monoclinic LaPO4: theory against experiment

### Density
| source | value | notes |
|---|---|---|
| r2SCAN+rVV10 | 5.1 g/cm³ | calculated |
| r2SCAN meta-GGA | 5.03 g/cm³ | calculated |
| HSE06 hybrid DFT | 5.03 g/cm³ | calculated |
| lab | 5.08 g/cm³ | monazite, calculated from cell |

### Volume
| source | value | notes |
|---|---|---|
| r2SCAN meta-GGA | 12.86 Å³/atom | calculated |
| DFT (PBE) | 13.17 Å³/atom | calculated |
| r2SCANh | 12.79 Å³/atom | calculated |
| HSE06 hybrid DFT | 12.87 Å³/atom | calculated |
| AM05 | 12.78 Å³/atom | calculated |
| vdW-DF-cx | 12.69 Å³/atom | calculated |
| PET-OMat (a learned potential that was trained on PBE), at its own relaxed structure and not DFT's | 13.13 Å³/atom | calculated |
| PBE0 | 12.86 Å³/atom | calculated |
| r2SCAN, at 300 K with vibrations | 13 Å³/atom | calculated |
| DFT-LDA | 12.26 Å³/atom | calculated |
| B3LYP | 13.25 Å³/atom | calculated |
| DFT (PBEsol) | 12.65 Å³/atom | calculated |
| BLYP | 13.63 Å³/atom | calculated |
| revTPSS | 12.86 Å³/atom | calculated |
| lab | 12.66 Å³/atom | diffraction |
| lab | 12.79 Å³/atom | diffraction |
| lab | 12.74 Å³/atom | diffraction |

### Thermal expansion at 300 K
| source | value | notes |
|---|---|---|
| r2SCAN meta-GGA | 7.8 10⁻⁶/K | calculated |
| lab | 10 10⁻⁶/K | monazite, dilatometry |
| lab | 10.5 10⁻⁶/K | monazite |

### Young's modulus
| source | value | notes |
|---|---|---|
| r2SCAN meta-GGA | 139 GPa | calculated |
| DFT-LDA | 150 GPa | calculated |
| MS2 | 134 GPa | calculated |
| rev-vdW-DF2 | 137 GPa | calculated |
| PBE0 | 137 GPa | calculated |
| PBE+D3 | 132 GPa | calculated |
| LAK | 134 GPa | calculated |
| HSE06 hybrid DFT | 135 GPa | calculated |
| revPBE+D3 | 131 GPa | calculated |
| optB88-vdW | 136 GPa | calculated |
| DFT (PBEsol) | 136 GPa | calculated |
| BEEF-vdW | 122 GPa | calculated |
| DFT (PBE) | 121 GPa | calculated |
| r2SCAN+rVV10 | 145 GPa | calculated |
| lab | 133 GPa | monazite |
| lab | 151 GPa | polycrystal |

### Static dielectric constant
| source | value | notes |
|---|---|---|
| r2SCAN meta-GGA | 12 | calculated |
| HSE06 hybrid DFT | 12 | calculated |
| revPBE+D3 | 13.1 | calculated |
| DFT-LDA | 12 | calculated |
| r2SCAN+D3 | 11.8 | calculated |
| revPBE | 14.8 | calculated |
| PBE+D3 | 12.9 | calculated |
| HSEsol | 11.4 | calculated |
| B3LYP | 12.2 | calculated |
| DFT (PBEsol) | 12.7 | calculated |
| PBE0 | 11.9 | calculated |
| RPBE | 15.3 | calculated |
| r2SCAN0 | 11 | calculated |
| DFT (PBE) | 13.7 | calculated |
| lab | 11.1 | ceramic, microwave frequency |
| lab | 10.4 | polycrystal, microwave resonance |

### Lattice thermal conductivity at 300 K
| source | value | notes |
|---|---|---|
| r2SCAN meta-GGA | 3.5 W/(m K) | calculated |
| Boltzmann equation in r2SCAN | 3.42 W/(m K) | calculated |
| Boltzmann equation in the hybrid HSE06, by the Boltzmann equation in HSE06 | 2.94 W/(m K) | calculated |
| lab | 3.61 W/(m K) | thermal conductivity, polycrystal, 298 K, from thermal diffusivity |

### Band gap
| source | value | notes |
|---|---|---|
| LAK, on the r2SCAN structure | 5.70 eV | calculated |
| optB88-vdW | 4.59 eV | calculated |
| LC-ωPBE, on the r2SCAN structure | 13.22 eV | calculated |
| HSE06 hybrid DFT | 7.49 eV | calculated |
| r2SCAN+rVV10 | 5.46 eV | calculated |
| r2SCAN meta-GGA | 5.37 eV | calculated |
| DFT (PBEsol) | 4.83 eV | calculated |
| DFT (PBE) | 4.55 eV | calculated |
| optB86b-vdW | 4.70 eV | calculated |
| RPBE | 4.32 eV | calculated |
| PBE0 | 8.27 eV | calculated |
| vdW-DF3-opt2 | 4.72 eV | calculated |
| DFT-LDA | 4.95 eV | calculated |
| CAM-B3LYP, on the r2SCAN structure | 10.88 eV | calculated |
| lab | 8.7 eV | - |
| lab | 8.0 eV | optical gap, host exciton creation energy near 10 K |

### Formation energy
| source | value | notes |
|---|---|---|
| r2SCAN0 | -3.397 eV/atom | calculated |
| RPBE | -2.843 eV/atom | calculated |
| r2SCAN+D3 | -3.337 eV/atom | calculated |
| PBE0 | -3.206 eV/atom | calculated |
| HSEsol | -3.274 eV/atom | calculated |
| DFT (PBE) | -3.023 eV/atom | calculated |
| DFT (PBEsol) | -3.119 eV/atom | calculated |
| DFT-LDA | -3.386 eV/atom | calculated |
| HSE06 hybrid DFT | -3.186 eV/atom | calculated |
| B3LYP | -3.271 eV/atom | calculated |
| optB88-vdW | -3.243 eV/atom | calculated |
| MACE-MPA-0 (a learned potential that was trained on PBE), at its own relaxed structure and not DFT's | -2.985 eV/atom | calculated |
| r2SCAN meta-GGA | -3.298 eV/atom | calculated |
| BLYP | -3.066 eV/atom | calculated |
| lab | -1912.5 kJ/mol, or -3.3036 eV/atom | formation enthalpy, monoclinic, 298 K |
| lab | -1994 kJ/mol, or -3.445 eV/atom | formation enthalpy, powder, 298 K, oxide melt solution calorimetry |

### Bulk modulus
| source | value | notes |
|---|---|---|
| HSEsol | 121 GPa | calculated |
| LAK | 116 GPa | calculated |
| DFT-LDA | 127 GPa | calculated |
| DFT (PBE) | 102 GPa | calculated |
| vdW-DF-cx | 115 GPa | calculated |
| B3LYP | 106 GPa | calculated |
| r2SCAN, Reuss's bound at 300 K | 107 GPa | calculated |
| DFT (PBEsol) | 114 GPa | calculated |
| vdW-DF3-opt2 | 115 GPa | calculated |
| MS2 | 113 GPa | calculated |
| revPBE | 90.1 GPa | calculated |
| BEEF-vdW | 98.8 GPa | calculated |
| optB88-vdW | 114 GPa | calculated |
| r2SCAN meta-GGA | 116 GPa | calculated |
| lab | 99 GPa | monazite |
| lab | 117 GPa | polycrystal |
| lab | 125 GPa | single crystal, high-pressure single-crystal X-ray diffraction |

### Highest zone-center phonon (calculated without LO-TO splitting)
| source | value | notes |
|---|---|---|
| r2SCAN meta-GGA | 1085 cm⁻¹ | calculated |
| HSE06 hybrid DFT | 1104 cm⁻¹ | calculated |
| lab | 1092 cm⁻¹ | powder, 295 K, infrared absorption |